With HSE06@PBE, we obtain for silver aluminum sulfide (space group P3m1) (uniaxial strain ε = +1.5% along [0001]) a theoretical minimum direct band gap of 2.802 eV. In experiments on unstrained AgAlS2 (I-42d), the band gap is 3.13 eV (single crystal, room-temperature gap). With DFT (LDA), we obtain for sodium lanthanum titanate (space group P4/mmm) (in the unit cell of NaLaZr₂O₆) a theoretical minimum direct band gap of 1.815 eV. With DFT-HSE06, we obtain for a (112̄0)-oriented AgS₂Sc surface (space group R3m) (3.7 Å slab) a theoretical minimum direct band gap of 3.156 eV. Calculations on ordered Ge₀.₅Si₀.₅O₂ (space group I4̄) (in the unit cell of SnSiO₄) with GLLB-SC yield a theoretical minimum direct band gap of 7.687 eV. With GW (G0W0 from PBE), we obtain for F₂HIn (space group P4/mmm) ((001)-plane biaxial strain: +3%, cell clamped out of plane) a theoretical minimum direct band gap of 3.920 eV. With DFT-PBEsol, we obtain for SrGaSiH (space group P3m1) a theoretical minimum direct band gap of 1.142 eV. With DFT-PBE, we obtain for TaNb2VO10 (space group Pm) (at 3 GPa) a theoretical minimum direct band gap of 1.307 eV. Calculations on silver bismuth sulfide (space group R3̄m) (in the unit cell of KBiS₂) with WC yield a theoretical minimum direct band gap of 1.198 eV. Calculations on 3R-molybdenum diselenide (space group R3m) (+2% (0001) biaxial strain) with GW (G0W0 from PBE) yield a theoretical minimum direct band gap of 1.770 eV. In the lab, unstrained MoSe2 (P63/mmc) shows a smallest direct gap of 1.55 eV (single crystal, 300 K, A exciton transition energy, exciton binding not added, piezoreflectance). Calculations on InGa3P4 (space group P-4m2) with DFT-HSE06 yield a theoretical minimum direct band gap of 2.124 eV. Calculations on rocksalt strontium sulfide (space group Fm3̄m) (+0.75% (001) biaxial strain) with HSE06@PBE yield a theoretical minimum direct band gap of 4.004 eV. When unstrained SrS (NaCl type, Fm-3m) is measured, the smallest direct gap is 4.83 eV (single crystal, 2 K, direct gap at X point). Calculations on Al₄N₃P (space group P4̄3m) (in the unit cell of Ga₄PN₃) with PBE0 (remark: doubtful: the step to a band edge, which was taken from another method's bands, may not hold here) yield a theoretical minimum direct band gap of 1.373 eV. Calculations on In2AlSb3 (space group Imm2) with PBE+D3 yield a theoretical minimum direct band gap of 0.268 eV. With DFT-PBEsol, we obtain for BGaPSb (space group P3m1) (-0.8% (101̄0) biaxial strain) a theoretical minimum direct band gap of 0.801 eV. Calculations on antifluorite sodium selenide with GW (G0W0 from PBEsol) yield a theoretical minimum direct band gap of 3.635 eV. With GW (G0W0 from PBE), we obtain for silicon carbide (space group P3m1) a theoretical minimum direct band gap of 3.108 eV. Measurements on SiC (3C, F-43m) find a smallest direct gap of 6.0 eV (298 K). Calculations on Ba2BiTaO6 (space group R-3) with HSE06@PBE yield a theoretical minimum direct band gap of 3.693 eV. In the lab, Ba2BiTaO6 (R-3) shows a band gap of 3.2 eV (film, 40 nm, optical absorption). Calculations on Al₂InN₈Sc₃Y₂ (space group Pmm2) with HSE06+D3(BJ)-ATM yield a theoretical minimum direct band gap of 1.738 eV. Calculations on sodium bifluoride (space group R3̄m) with DFT-r2SCAN yield a theoretical minimum direct band gap of 7.982 eV. With GW (G0W0 from PBE), we obtain for stishovite (SiO2) (space group P42/mnm) a theoretical minimum direct band gap of 8.195 eV. When SiO2 (P42/mnm) is measured, the optical gap is 8.75 eV (single crystal, 290 K, optical absorption threshold). With DFT (LDA), we obtain for a sheet of C₂NbSb (bilayer, one layer rotated by 180°, Sb directly above C) a theoretical minimum direct band gap of 1.399 eV. With DFT-HSE06, we obtain for brookite TiO2 (space group Pbca) a theoretical minimum direct band gap of 3.831 eV. Measurements on it find a band gap of 3.0 eV (brookite). Calculations on TiPtS2Se2 (space group P2/m) with PBE+D3(BJ) (remark: doubtful: the gap is so narrow that the bands may be crossed or inverted) yield a theoretical minimum direct band gap of 0.234 eV. Calculations on BaAlGeH (space group P3m1) with PBE+D3(BJ) yield a theoretical minimum direct band gap of 1.186 eV.